Computed values

Ag2SnTe2Se [Cmc21], interstitial Na by the study of a defect (r2SCAN+rVV10, against HSE06's band edges) → formation energy of the defect with the Fermi level at mid-gap, under growth conditions that favour it 0.60 eV, interstitial formation energy at mid-gap (elemental reference) -1.43 eV
aluminium oxide [No. 12] by r2SCAN, of the electrons alone, at long wavelengths → birefringence δ 0.053, optical refractive index 1.534 [experimental value: Al2O3 (phase not stated): size of the birefringence 0.008, refractive index 1.76 (at 500 nm, bulk)]
FexMn1−xAl6 (x = 0.75) [No. 63], random alloy by r²SCAN → volume 14.8 Å^3/atom
La2Rh4PtB4 [No. 69] by r²SCAN → NN Rh–B separation 2.13 angstrom, NN Pt–B separation 2.22 angstrom, NN La–B separation 3.04 angstrom
NaAlTa(PO4)3 [No. 161] by r²SCAN → magnitude of C_Q(Al) 0.219 MHz, highest nuclear quadrupole resonance frequency of aluminum 0.066 MHz, V_zz at the Ta nucleus 0.68 ×10²¹ V/m², Ta quadrupolar asymmetry parameter η_Q 0.00, magnitude of C_Q(Ta) 52.2 MHz, highest nuclear quadrupole resonance frequency of tantalum 11.2 MHz
Ba3MnRu2O9 [P-3m1] by r2SCAN+U shifted to the HSE06 gap → ordinary refractive index at 589 nm 3.24, real part of the refractive index for E ∥ c at 589 nm 3.37
LaScO3(100) covered by Be(0001) by r2SCAN+rVV10 (remark: this method failed its lab check) → interfacial work of separation 1.43 J/m², adhesion energy W_ad (capped at twice the metal's surface energy) 1.43 J/m², equilibrium contact angle 107 °
CuAl2-type Ta2Ni, (001) biaxial strain, ε = +3% by PET-MAD-S 1.6 (machine-learned potential) → frequency of the lowest Γ-point optical mode (negative values denote imaginary frequencies) 95.41 cm^-1
amorphous Si76La18Al6 oxynitride with 59% N by r2SCAN+rVV10 (remark: a learned potential made the glass) → harmonic vibrational heat capacity per unit mass at 500 K 0.705 J/(g K), harmonic vibrational heat capacity per unit mass at 600 K 0.749 J/(g K)
WTe3O12 [No. 3] by r²SCAN → C44 56.0 GPa, C55 18.9 GPa, C66 37.6 GPa, C15 -0.3 GPa, C25 -6.3 GPa, C35 -1.3 GPa
double perovskite barium nickel tungstate by r2SCAN+U → volume 13.2 Å^3/atom [experimental value: volume 13.12 Å³/atom (diffraction)]
PdSnS3 [No. 12], electrons by HSE06 + SOC → maximum power factor per unit relaxation time (PF/τ) at 300 K 6.8 ×10¹⁰ W/(m K² s), maximum power factor per unit relaxation time (PF/τ) at 600 K 20 ×10¹⁰ W/(m K² s), maximum power factor per unit relaxation time (PF/τ) at 900 K 37 ×10¹⁰ W/(m K² s)